Computed values

* L12 Mn₃Ge: DFT (PBEsol) electronic density of states near the Fermi level (within about 0.4 eV) 1.190 states/eV per atom, spin polarisation in the vicinity of the Fermi level 47.62 %, largest local spin magnetic moment μ_spin 1.680 Bohr magnetons; vs expt.: ordered moment = 0.87 μB (powder, for Mn, saturation magnetisation per Mn)
* La₂Zn₂In [P4/mbm]: HSE06 hybrid DFT electronic density of states near the Fermi level (within about 0.4 eV) 0.667 states/eV per atom
* beta-NiAl: MS2 electronic density of states near the Fermi level (within about 0.4 eV) 0.445 states/eV per atom
* Ta₄W₅Mo [P4/mmm], titanium-on-tantalum substitution (TiTa) (site 1 of 2), 1 in 16: r2SCAN meta-GGA electronic density of states near the Fermi level (within about 0.4 eV) 0.623 states/eV per atom
* TiSnPt10P2 [I4/mmm]: HSE06 hybrid DFT electronic density of states near the Fermi level (within about 0.4 eV) 0.345 states/eV per atom
* V₂MoCo [Fm3̄m]: DFT (PBEsol) electronic density of states near the Fermi level (within about 0.4 eV) 1.069 states/eV per atom, spin polarisation in the vicinity of the Fermi level 23.67 %, largest local spin magnetic moment μ_spin 0.708 Bohr magnetons
* Cu₂HgSnSe₂Te₂ [Fmm2]: r2SCAN meta-GGA electronic density of states near the Fermi level (within about 0.4 eV) 0.156 states/eV per atom, maximum zone-centre phonon frequency ω_max of the modelled cell 208.0 cm-1
* Co₃Al₃Si₄ [Im3̄m]: r2SCAN meta-GGA electronic density of states near the Fermi level (within about 0.4 eV) 0.273 states/eV per atom